Calculated properties

WGe2 (tungsten digermanide) in I4/mmm, #139 by PBEsol, harmonic => PBEsol vibrational entropy S_vib at 298 K 94.2 J/(mol K), PBEsol-calculated frequency of the lowest-lying cell-doubling phonon (negative for an unstable mode) 100 cm^-1, PBEsol maximum zone-center phonon frequency without the nonanalytic term 267 cm^-1, average phonon frequency (PBEsol) 173 cm^-1, phonon zero-point energy (ZPE) with the PBEsol functional 32.3 meV per atom, ratio of upper to lower edge frequency of the lowest phonon band gap (PBEsol, 1 if no gap) 1
Na3Li in Fm-3m, #225 by DFT (PBE) (remark: doubtful) => mean linear thermal expansivity at 300 K 51.16 10⁻⁶/K, thermodynamic Grüneisen parameter γth at 300 K 1.155, molar heat capacity at constant pressure and 300 K 103.64 J/(mol K), entropy at 298.15 K 175.44 J/(mol K)
Li2SiN2 in I-42d, #122 by a learned potential, harmonic, at constant volume, on a structure that the potential relaxed and DFT didn't => constant-volume heat capacity CV at 298 K (MLIP, harmonic approximation) 77.5 J/(mol K)
CaPt3As in I4mm, element: Pt by a learned potential, harmonic, at constant volume, on a structure that the potential relaxed and DFT didn't => constant-volume heat capacity CV at 298 K (MLIP, harmonic approximation) 119.0 J/(mol K)
B2 ScAg in Pm-3m, #221 by PBEsol, quasi-harmonic to first order, at constant pressure => PBEsol specific heat at constant pressure at 300 K 50.4 J/(mol K)
CdUO4 in R-3m by PBEsol, harmonic => ratio of upper to lower edge frequency of the lowest phonon band gap (PBEsol, 1 if no gap) 1, phonon zero-point energy (ZPE) with the PBEsol functional 55.0 meV per atom, PBEsol vibrational entropy S_vib at 298 K 146.4 J/(mol K), harmonic lattice specific heat at 298 K computed with the PBEsol functional 122.4 J/(mol K)
In4P3N in P-43m by DFT (PBEsol) => mean linear thermal expansivity at 300 K 4.297 10⁻⁶/K, thermodynamic Grüneisen parameter γth at 300 K 0.613, molar heat capacity at constant pressure and 300 K 177.76 J/(mol K), entropy at 298.15 K 246.72 J/(mol K)
NiAs-type platinum monobismuthide (PtBi) in P6_3/mmc, #194 by DFT (PBEsol) => entropy at 298.15 K 96.76 J/(mol K)
TiW2 in I4/mmm, #139 by PET-OMAD-S (machine-learned potential) => softest optical mode frequency at q = 0 (negative if unstable) 163.5 cm^-1, mean linear thermal expansivity at 300 K 5.750 10⁻⁶/K, thermodynamic Grüneisen parameter γth at 300 K 1.438, molar heat capacity at constant pressure and 300 K 70.77 J/(mol K), entropy at 298.15 K 95.70 J/(mol K)
rock salt sodium hydride (NaH) by DFT (PBE) (remark: doubtful) => mean linear thermal expansivity at 300 K 37.49 10⁻⁶/K, thermodynamic Grüneisen parameter γth at 300 K 1.284, molar heat capacity at constant pressure and 300 K 36.18 J/(mol K), entropy at 298.15 K 39.10 J/(mol K) [measured: linear thermal expansion coefficient = 64 10⁻⁶/K (300 to 673 K), heat capacity = 36.39 J/(mol K) (298 K), standard entropy = 40 J/(mol K) (298.15 K, evaluated compilation)]
Ca4LaN3 in R-3m, #166 by PBEsol, harmonic, at constant volume => harmonic lattice specific heat at 298 K computed with the PBEsol functional 179.2 J/(mol K)
ilmenite-type magnesium metastannate (MgSnO3) by DFT (PBEsol) => softest optical mode frequency at q = 0 (negative if unstable) 153.7 cm^-1, mean linear thermal expansivity at 300 K 7.635 10⁻⁶/K, thermodynamic Grüneisen parameter γth at 300 K 1.242, molar heat capacity at constant pressure and 300 K 95.40 J/(mol K), entropy at 298.15 K 83.55 J/(mol K)
cubic perovskite SrPdH3 by PBEsol, quasi-harmonic to first order, at constant pressure => PBEsol specific heat at constant pressure at 300 K 76.0 J/(mol K)
CaCN2 (calcium carbodiimide) in C2/m, #12 by PET-OMAD-S (machine-learned potential) => mean linear thermal expansivity at 300 K 8.883 10⁻⁶/K, thermodynamic Grüneisen parameter γth at 300 K 0.880, molar heat capacity at constant pressure and 300 K 69.32 J/(mol K), entropy at 298.15 K 72.52 J/(mol K) [measured: CaCN2 (F5_1, R-3m): heat capacity = 83.2 J/(mol K) (298 K), standard entropy = 81.6 J/(mol K) (298 K)]
In2SbAs in P-4m2 by DFT (PBEsol) => mean linear thermal expansivity at 300 K 5.322 10⁻⁶/K, thermodynamic Grüneisen parameter γth at 300 K 0.606, molar heat capacity at constant pressure and 300 K 96.32 J/(mol K), entropy at 298.15 K 168.04 J/(mol K)
NaLiSe in F-43m, #216 by DFT (PBEsol) => mean linear thermal expansivity at 300 K 28.12 10⁻⁶/K, thermodynamic Grüneisen parameter γth at 300 K 1.417, molar heat capacity at constant pressure and 300 K 72.24 J/(mol K), entropy at 298.15 K 97.89 J/(mol K)
Ba4Sr2CaO7 in Imm2 by a learned potential, harmonic, at constant volume, on a structure that the potential relaxed and DFT didn't => constant-volume heat capacity CV at 298 K (MLIP, harmonic approximation) 319 J/(mol K)
PtSeS in R3m, #160 by a learned potential, harmonic, on a structure that the potential relaxed and DFT didn't => edge ratio ν_high/ν_low of the lowest-lying vibrational band gap predicted by an ML potential (1 for a gapless spectrum) 1.2, zero-point vibrational energy (ZPVE) from a machine-learning interatomic potential 39.5 meV per atom, vibrational entropy at 298 K by a learned potential 86.7 J/(mol K)
Cs2AgTaS4 in C2 by PET-MAD, harmonic, on a structure that the potential relaxed and DFT didn't => edge ratio ν_high/ν_low of the lowest-lying vibrational band gap predicted by an ML potential (1 for a gapless spectrum) 1.23, zero-point vibrational energy (ZPVE) from a machine-learning interatomic potential 28.7 meV per atom, vibrational entropy at 298 K by a learned potential 340.8 J/(mol K)
MoGaB in Cmcm, #63 by a learned potential, quasi-harmonic to first order, at constant pressure, on a structure that the potential relaxed and DFT didn't => Cp at 300 K (MLIP) 61.5 J/(mol K)
cubic tantalum monocarbide (TaC) by PET-OMAD-S (machine-learned potential) => mean linear thermal expansivity at 300 K 6.095 10⁻⁶/K, thermodynamic Grüneisen parameter γth at 300 K 2.019, molar heat capacity at constant pressure and 300 K 37.08 J/(mol K), entropy at 298.15 K 46.72 J/(mol K) [measured: linear thermal expansion coefficient = 6.29 10⁻⁶/K (293 to 1373 K), heat capacity = 36.4 J/(mol K), standard entropy = 10.11 cal/(mol K) (298 K)]
ScAlGe in Cmcm, #63, element: Ge by PBEsol, harmonic => ratio of upper to lower edge frequency of the lowest phonon band gap (PBEsol, 1 if no gap) 1, phonon zero-point energy (ZPE) with the PBEsol functional 37.9 meV per atom, PBEsol vibrational entropy S_vib at 298 K 84.3 J/(mol K), Ge-projected mean phonon frequency from PBEsol 164 cm^-1, Ge-sublattice mean force constant with the PBEsol functional 129 N/m, one-dimensional root mean square displacement of germanium atoms at 0 K (PBEsol) 0.0401 Å
CoTi2S4 in Fd-3m, double counting: fixed, kelvin: 600 by PBEsol+DMFT at 600 K with a fixed double counting => DMFT magnetic-ion character of the band-edge states (lesser of the two edge values, 0 if there is no gap or a broad band defines it) 0.0 %, electronic heat capacity coefficient by DMFT 124.6 mJ/(mol K²)
KPtGa2 in R-3m, #166, element: K by PBEsol, harmonic, at constant volume => harmonic lattice specific heat at 298 K computed with the PBEsol functional 96.4 J/(mol K)